Crystal & Space group & Theory & Result & experiment \\
\hline
BiHfNbO6 & P4_2nm & DFT-r2SCAN & calculated derivative of the smallest direct gap with respect to ln V 1.65 eV; bulk modulus B 185 GPa & - \\
Hf2ZrPt4Sb4 & I-42m & DFT-r2SCAN & calculated derivative of the smallest direct gap with respect to ln V -0.59 eV; bulk modulus B 126 GPa & - \\
CaSn2S4 & Pnma & r2SCAN+rVV10 & calculated derivative of the smallest direct gap with respect to ln V 2.83 eV; bulk modulus B 41.7 GPa & - \\
beta-Yb2Si2O7 & - & DFT-r2SCAN & calculated derivative of the smallest direct gap with respect to ln V -1.06 eV; normalized volume derivative of the magnetic moment, (V/M)(dM/dV) -0.06; bulk modulus B 154 GPa & bulk modulus = 141 GPa \\
LaCoTeO6 & P312 & r2SCAN+U & calculated derivative of the smallest direct gap with respect to ln V -2.80 eV; bulk modulus B 153 GPa & - \\
CaLaCuSe3 & Cmcm & r2SCAN+rVV10 & calculated derivative of the smallest direct gap with respect to ln V -0.36 eV; bulk modulus B 50.5 GPa & - \\
Ba2B2O5 & P-1 & DFT-r2SCAN & calculated derivative of the smallest direct gap with respect to ln V -6.39 eV; bulk modulus B 37.5 GPa & - \\
Ga4Sb3As & I-42m & r2SCAN+rVV10 & calculated derivative of the smallest direct gap with respect to ln V -6.61 eV; bulk modulus B 59.9 GPa & - \\